{"formula": "AuGeLa", "sg": "P63mc, No. 186", "xc": "DFT-PBEsol", "V/N [Å^3/atom]": 23.0, "experimental value": "volume 23.45 Å³/atom (diffraction)"}
{"formula": "stannite Cu2CdSiTe4", "sg": "I-42m", "case": "+0.5% biaxial strain in the (001) plane", "xc": "DFT-HSE06", "V/N [Å^3/atom]": 28.4}
{"formula": "Fe4PtRh", "sg": "Cmmm, No. 65", "xc": "DFT-r2SCAN", "V/N [Å^3/atom]": 13.0}
{"formula": "GaIn7S4Se4", "sg": "P3m1, No. 156", "case": "-1.5% (0001) biaxial strain", "xc": "rev-vdW-DF2", "V/N [Å^3/atom]": 27.1}
{"formula": "CoNi4Pd3", "sg": "P4/mmm, No. 123", "xc": "EAM (force field)", "V/N [Å^3/atom]": 12.6}
{"formula": "In4Al3P6Sb", "sg": "R3m", "xc": "vdW-DF2", "V/N [Å^3/atom]": 26.9}
{"formula": "SiTe", "sg": "Cmc21, No. 36", "xc": "r²SCAN+rVV10", "V/N [Å^3/atom]": 28.7}
{"formula": "KInO2", "sg": "P63/mmc", "xc": "PET-OMAD-S (machine-learned potential)", "V/N [Å^3/atom]": 14.4}
{"formula": "Ag2BaSb2Sr", "sg": "P-4m2, No. 115", "xc": "SCAN", "V/N [Å^3/atom]": 32.8}
{"formula": "As4Ga5Sb", "sg": "I-4m2, No. 119", "xc": "AM05", "V/N [Å^3/atom]": 23.9}
{"formula": "C8H15N5O8", "sg": "P-1, No. 2", "xc": "r²SCAN+rVV10", "V/N [Å^3/atom]": 8.2}
{"formula": "Be2Zn3SSe4", "sg": "R3m", "xc": "LDA+U", "V/N [Å^3/atom]": 18.7}
{"formula": "CeScTe4Tl2", "sg": "P2/m, No. 10", "xc": "r²SCAN+rVV10", "V/N [Å^3/atom]": 33.9}
{"formula": "C22H24CoN4O8", "sg": "P-1", "xc": "r²SCAN+rVV10", "V/N [Å^3/atom]": 9.2}
{"formula": "CoCu3Ni4", "sg": "P2/m, No. 10", "xc": "EAM (force field)", "V/N [Å^3/atom]": 11.3}
{"formula": "MnNiSn4", "sg": "P4/mmm, No. 123", "xc": "DFT-r2SCAN", "remark": "not the ground state", "V/N [Å^3/atom]": 21.4}